| compound | symmetry | case | method | mean atomic volume [Å^3/atom] | experiment |
|---|---|---|---|---|---|
| Sc2Ir3Ga | P-3m1 | - | r2SCAN meta-GGA | 16 | - |
| CaIn2F8 | C2/m | - | r2SCAN meta-GGA | 14 | - |
| Au4Ag2Cd3 | C2/m | -2.4% biaxial strain in the (010) plane | r2SCAN+D3(BJ) | 18 | - |
| ordered RbBr0.8Cl0.2 | I4/mmm | - | r2SCAN+rVV10 | 39 | - |
| Mg3ZrNi4 | P4/mmm | - | r2SCAN meta-GGA | 15 | - |
| AgNO3 (silver nitrate) | Cmcm | NSP calculation | r2SCAN+U+rVV10 | 12 | AgNO3 (Pbca): volume 12.97 Å³/atom (diffraction) |
| hexagonal cadmium selenide | - | - | r2SCAN+rVV10, at 300 K with vibrations | 29 | volume 28.05 Å³/atom (diffraction) |
| phase II phosphorus pentachloride | - | - | r2SCAN+rVV10 | 26 | - |
| Sr2InN | P2_1/m | - | r2SCAN+rVV10 | 27 | - |
| AgB3O5 | Pna2_1 | - | r2SCAN meta-GGA | 10 | - |
| TiZrMoSi6 | P2 | - | MACE-MPA-0 (machine-learned potential) | 15 | - |
| VCr5Ge2 | P-4m2 | - | r2SCAN meta-GGA | 12 | - |